{"compound": "K3YbV2O8", "space_group": "P-3m1", "method": "DFT (r2SCAN)", "density ρ [g/cm³]": 3.85}
{"compound": "Cs5AgCl4", "space_group": "I4/mmm, No. 139", "system": "with the lattice vectors of Cs5AgBr4", "method": "DSH", "theoretical minimum direct band gap [eV]": 2.872}
{"compound": "Pm-3m TiIr3(100) on I4/mmm NbPd3(001)", "method": "r2SCAN+rVV10", "work of separation (WoS) [J/m²]": 7.29, "minimum distance across the interface d_min [Å]": 2.70, "junction contact potential [eV]": 0.367}
{"compound": "AlN", "space_group": "F-43m", "method": "r2SCAN+D4", "V/N [A^3/atom]": 10.3, "expt.": "AlN (P63mc): volume = 10.43 Å³/atom (diffraction)"}